crystal, symmetry, system, theory, remark, result, experiment
cubic NaOH, "P213, cubic", -, DFT-PBE, -, calculated band gap 3.15 eV, -
RbInSe2, C2/c, -, r2SCAN+rVV10, -, magnetization M 0.00 μB/atom, -
Ca2MnNiSi2, P4/nmm, -, DFT (r2SCAN), -, largest atom-resolved magnetic moment 3.70 μB; magnetic polarization J 0.00 T; magnitude of the spin polarisation of the Fermi-level density of states 0.0 %; energy gain of the FM state over the most stable alternative spin configuration -289 meV per magnetic atom, -
rhombohedral Al4C3, R-3m, +1.5% uniaxial strain along [0001], DFT (LDA), -, E_strained − E_unstrained 2.803 meV per atom; stress along the uniaxial loading direction (positive for tension) 5.367 GPa, -
SrMnCr2S6, C2/m, -, DFT-PBE, -, E_form -0.99 eV/atom, -
trigonal intermetallic K2Pb7, "P-3m1, trigonal", -, PBEsol with the coupling to phonons, -, linear specific heat coefficient 25.84 mJ/(mol K²), -
monoclinic mercury zinc oxide (HgZn3O4), "P21, monoclinic", -, r2SCAN+rVV10, -, ρ_calc 7.50 g/cm³; cohesive energy 3.46 eV/atom, -
tetragonal indium gallium arsenide (InGaAs2), "P-4m2, tetragonal", with the lattice vectors of InGaP2, TPSS, -, calculated minimum direct energy gap 0.496 eV, "unstrained Ga0.5In0.5As (alloy, F-43m): band gap = 0.75 eV"
Y4AsP3, Pm-3m, -, DFT-PBEsol, -, E_form -1.65 eV/atom, -
orthorhombic scandium iridium germanide (ScIrGe), "Pnma, orthorhombic", -, DFT (r2SCAN), -, magnetization M 0.00 μB/atom, -
Ga2S3, Imm2, -, DFT (r2SCAN), -, E_form -0.81 eV/atom, Ga2S3 (Cc): formation enthalpy = -1.065 eV/atom (298 K)
hexagonal intermetallic MgAuCd, "P-62m, hexagonal", -, DFT (r2SCAN), -, calculated band gap 0.00 eV, -
trigonal Zn2PBr, "P3m1, trigonal", "2D sheet, 2-layer", r2SCAN+D3(BJ), -, cleavage energy Ecl 0.31 J m⁻², -
orthorhombic cerium titanium boride (CeTiB4), "Cmmm, orthorhombic", -, DFT (r2SCAN), -, E_form -0.72 eV/atom, -
rhombohedral mercury manganese sulfide (Hg4MnS5), "R3m, rhombohedral", -, r2SCAN+rVV10, -, E_form -0.37 eV/atom, -
monoclinic sodium thorium telluride (Na2ThTe3), "C2/c, monoclinic", -, r2SCAN+rVV10, -, E_form -1.34 eV/atom, -
cubic intermetallic ScPd6Bi, "Fm-3m, cubic", -, DFT (r2SCAN), -, ρ_calc 11.30 g/cm³; ΔE vs. competing phases 28 meV per atom; cohesive energy 4.39 eV/atom; total density of states (TDOS) at EF 0.30 per eV per atom, -
tetragonal intermetallic MoCo2Al, "P4/mmm, tetragonal", -, SevenNet-0 (machine-learned potential), without LO-TO splitting, highest optical phonon frequency at Γ 325 cm-1, -
orthorhombic cesium copper fluoride (CsCuF6), "Pnnm, orthorhombic", -, DFT (r2SCAN), -, magnetization M 0.00 μB/atom, -
orthorhombic lead oxide (Pb3O4), "Pbam, orthorhombic", -, "r2SCAN, of the electrons alone, at long wavelengths", -, refraction index 2.431; birefringence 0.189, "Pb3O4 (P42/mbc): refractive index = 2.42 (at 589 nm); Pb3O4 (tetragonal, P42/mbc): size of the birefringence = 0.01 (at 589 nm)"
hexagonal intermetallic ThRhGa, "P-62m, hexagonal", -, r2SCAN+rVV10, -, ρ_calc 11.16 g/cm³; ΔE vs. competing phases -57 meV per atom; cohesive energy 6.02 eV/atom; total density of states (TDOS) at EF 0.57 per eV per atom, -
hexagonal La2O3, "P-3m1, trigonal", "+1% strain along [11-20], no Poisson relaxation", DFT-PBEsol, -, E_strained − E_unstrained 0.910 meV per atom; stress along the uniaxial loading direction (positive for tension) 2.109 GPa, -
Na2CaO2, Cc, -, DFT (r2SCAN), -, ρ_calc 2.64 g/cm³; ΔE vs. competing phases 124 meV per atom; cohesive energy 3.96 eV/atom, -
rutile OsO2, -, -, PET-OMAD-S (machine-learned potential), without LO-TO splitting, highest optical phonon frequency at Γ 728 cm-1, "highest zone-centre phonon = 726 cm⁻¹ (single crystal, polarized Raman)"